Ta₃Te₄Se₂ in C2/m | r²SCAN+rVV10, quasi-harmonic to first order, at constant pressure, with the electrons' part, if any | heat capacity at constant pressure at 300 K by r2SCAN: 221.4 J/(mol K)
Ti₃Au₂C₂ in R3̄m | r²SCAN, quasi-harmonic to first order, at constant pressure, with the electrons' part, if any | heat capacity at constant pressure at 300 K by r2SCAN: 144.9 J/(mol K)
BeGaBO₄ in I4̄ | r²SCAN, quasi-harmonic to first order, at constant pressure, with the electrons' part, if any | heat capacity at constant pressure at 300 K by r2SCAN: 98.7 J/(mol K)
TaNbC₂ in R3̄m | r²SCAN, quasi-harmonic to first order, at constant pressure, with the electrons' part, if any | heat capacity at constant pressure at 300 K by r2SCAN: 76.4 J/(mol K)
ZnTi₅N₆ in C2/m | r²SCAN, quasi-harmonic to first order, at constant pressure, with the electrons' part, if any | heat capacity at constant pressure at 300 K by r2SCAN: 234 J/(mol K)
Zr₆FeGa₂ in P6̄2m | r²SCAN, quasi-harmonic to first order, at constant pressure, with the electrons' part, if any | heat capacity at constant pressure at 300 K by r2SCAN: 225.0 J/(mol K)
SrBi₂O₆ in P3̄1m | r²SCAN, quasi-harmonic to first order, at constant pressure, with the electrons' part, if any | heat capacity at constant pressure at 300 K by r2SCAN: 180.9 J/(mol K)
Ca5Ga6O14 in Cmc21 | r²SCAN, quasi-harmonic to first order, at constant pressure, with the electrons' part, if any | heat capacity at constant pressure at 300 K by r2SCAN: 485 J/(mol K)
ZrTaSiBO₈ in I4̄m2 | r²SCAN, quasi-harmonic to first order, at constant pressure, with the electrons' part, if any | heat capacity at constant pressure at 300 K by r2SCAN: 194 J/(mol K)
hexagonal FeInO₃ in P6₃/mmc | r²SCAN, quasi-harmonic to first order, at constant pressure, with the electrons' part, if any | heat capacity at constant pressure at 300 K by r2SCAN: 99.0 J/(mol K)
monoclinic aluminium niobate (AlNbO4) in C2/m | r²SCAN, quasi-harmonic to first order, at constant pressure, with the electrons' part, if any | heat capacity at constant pressure at 300 K by r2SCAN: 105.6 J/(mol K); vs measured: heat capacity 98.88 J/(mol K) (polycrystal, 273 K, DSC)
HfZr₂C₂ in C2/m | r²SCAN, quasi-harmonic to first order, at constant pressure, with the electrons' part, if any | heat capacity at constant pressure at 300 K by r2SCAN: 101.5 J/(mol K)
InSiS₃ in P3̄1m | r²SCAN+rVV10, quasi-harmonic to first order, at constant pressure, with the electrons' part, if any | heat capacity at constant pressure at 300 K by r2SCAN: 108.5 J/(mol K)
Fe₁₃Co₃ in P4/mmm | r²SCAN, quasi-harmonic to first order, at constant pressure, with the electrons' part, if any | heat capacity at constant pressure at 300 K by r2SCAN: 373 J/(mol K)
Hf8Ti3Ta5Al12 in P6mm | r²SCAN, quasi-harmonic to first order, at constant pressure, with the electrons' part, if any | heat capacity at constant pressure at 300 K by r2SCAN: 650 J/(mol K)
Hf₃ZrNb₂Al₂ in Pmmm | r²SCAN, quasi-harmonic to first order, at constant pressure, with the electrons' part, if any | heat capacity at constant pressure at 300 K by r2SCAN: 194.4 J/(mol K)